Calculated properties

## monoclinic ZrTe₂S [P2₁/m, No. 11]
r2SCAN+D4 results
shear modulus: 13 GPa
Young's modulus: 33 GPa

## TiWRe2 [Fm-3m]
r2SCAN meta-GGA results
shear modulus: 159 GPa
Young's modulus: 407 GPa

## LiScSb [P4/nmm]
r2SCAN+rVV10 results
shear modulus: 44 GPa
Young's modulus: 106 GPa

## tetragonal Pt₃IrSc₂Si₄ [P4̄m2, No. 115]
r2SCAN meta-GGA results
shear modulus: 63.4 GPa
Young's modulus: 171 GPa
Poisson ratio: 0.35
density: 10.1 g/cm³
hydrostatic bulk modulus: 187 GPa
universal anisotropy index: 0.31

## monoclinic BiY₄Te₂Se [P2/m, No. 10]
r2SCAN+rVV10 results
shear modulus: 36.2 GPa
Young's modulus: 92.3 GPa
Poisson ratio: 0.28
density: 6.61 g/cm³
hydrostatic bulk modulus: 68.5 GPa
universal anisotropy index: 2.1

## trigonal Zr₈C₃Sb₂N₃ [P3̄m1, No. 164]
r2SCAN meta-GGA results
shear modulus: 87.5 GPa
Young's modulus: 227 GPa
Poisson ratio: 0.30
density: 7.26 g/cm³
hydrostatic bulk modulus: 185 GPa
universal anisotropy index: 0.36

## monoclinic CaAgSe₂O₆ [C2/c, No. 15]
r2SCAN meta-GGA results
shear modulus: 20.8 GPa
Young's modulus: 55.0 GPa
Poisson ratio: 0.32
density: 4.39 g/cm³
hydrostatic bulk modulus: 47.2 GPa
universal anisotropy index: 1.8

## PtAuTe4 [P2/m]
r2SCAN+rVV10 results
shear modulus: 32 GPa
Young's modulus: 78 GPa

## Hf4CN3 [P63mc]
r2SCAN meta-GGA results
shear modulus: 187 GPa
Young's modulus: 455 GPa

## tetragonal Nb₂ScO₆ [P4₂/mnm, No. 136]
r2SCAN meta-GGA results
shear modulus: 90 GPa
Young's modulus: 237 GPa

## orthorhombic InTi₄N [Cmcm, No. 63]
r2SCAN meta-GGA results
shear modulus: 62 GPa

## Ti10Ge3Si3 [P-62m]
r2SCAN meta-GGA results
shear modulus: 95.8 GPa
Young's modulus: 235 GPa
Poisson ratio: 0.23
density: 5.17 g/cm³
hydrostatic bulk modulus: 143 GPa
universal anisotropy index: 0.11

## monoclinic VCaBaF₇ [P2₁/c, No. 14]
r2SCAN+U results
shear modulus: 23.5 GPa
Young's modulus: 62.0 GPa
Poisson ratio: 0.32
density: 4.20 g/cm³
hydrostatic bulk modulus: 56.4 GPa
universal anisotropy index: 0.91

## monoclinic C₁₄H₁₃NO₄ [Pc, No. 7]
r2SCAN+rVV10 results
shear modulus: 4.5 GPa
Young's modulus: 12.2 GPa
Poisson ratio: 0.35
density: 1.48 g/cm³
hydrostatic bulk modulus: 12.6 GPa
universal anisotropy index: 2.4

## cubic MgBa₃O [Pm3̄m, No. 221]
r2SCAN+rVV10 results
shear modulus: 14 GPa
Young's modulus: 36 GPa

## monoclinic Bi₃SbS₆ [P2₁/m, No. 11]
r2SCAN+rVV10 results
shear modulus: 15.5 GPa
Young's modulus: 41.2 GPa

## tetragonal Al₅CoMn₄ [P4/mmm, No. 123]
r2SCAN meta-GGA results
shear modulus: 83.1 GPa
Young's modulus: 195 GPa
Poisson ratio: 0.17
density: 5.14 g/cm³
hydrostatic bulk modulus: 97.5 GPa
universal anisotropy index: 1.9

## monoclinic Nb₂FeMg₂O₈ [C2/c, No. 15]
r2SCAN+U results
shear modulus: 62.2 GPa
Young's modulus: 163 GPa
Poisson ratio: 0.31
density: 4.76 g/cm³
hydrostatic bulk modulus: 139 GPa
universal anisotropy index: 0.38

## Sc5SiSe4 [I4/m]
r2SCAN meta-GGA results
shear modulus: 52 GPa
Young's modulus: 129 GPa

## monoclinic SnPtPd [P2₁/m, No. 11]
r2SCAN meta-GGA results
shear modulus: 43.7 GPa
Young's modulus: 119 GPa
Poisson ratio: 0.36
density: 13.3 g/cm³
hydrostatic bulk modulus: 135 GPa
universal anisotropy index: 1.0

## CsMg6Al5Te14 [P1]
r2SCAN meta-GGA results
shear modulus: 13 GPa
Young's modulus: 34 GPa

## orthorhombic Al₇Fe₅Th [Imm2, No. 44]
r2SCAN meta-GGA results
shear modulus: 86 GPa
Young's modulus: 209 GPa

## cubic Sn₃Al₂Zn₃As₈ [I4̄3m, No. 217]
r2SCAN+rVV10 results
shear modulus: 36 GPa
Young's modulus: 92 GPa

## tetragonal Ru₂LaP₂ [I4/mmm, No. 139]
r2SCAN meta-GGA results
shear modulus: 68.5 GPa
Young's modulus: 174 GPa
Poisson ratio: 0.27
density: 7.53 g/cm³
hydrostatic bulk modulus: 112 GPa
universal anisotropy index: 1.6
measured: bulk modulus 105 GPa (ThCr2Si2-type tetragonal (uncollapsed), single crystal, high-pressure single-crystal x-ray diffraction)